potassium titanyl arsenate (KTiO(AsO₄)) [Pna2₁, orthorhombic] by revPBE (remark: of the electrons alone, at long wavelengths) -> RI 1.90, birefringence magnitude 0.0881; vs experiment: size of the birefringence = 0.0863 (at 1064 nm)
fluorite cadmium fluoride, r2SCAN-optimized structure by r²SCAN with independent particles and HSE06's gap, at 589 nm -> RI 1.60, birefringence magnitude 0.000; vs experiment: refractive index = 1.56 (at 589 nm, 298 K)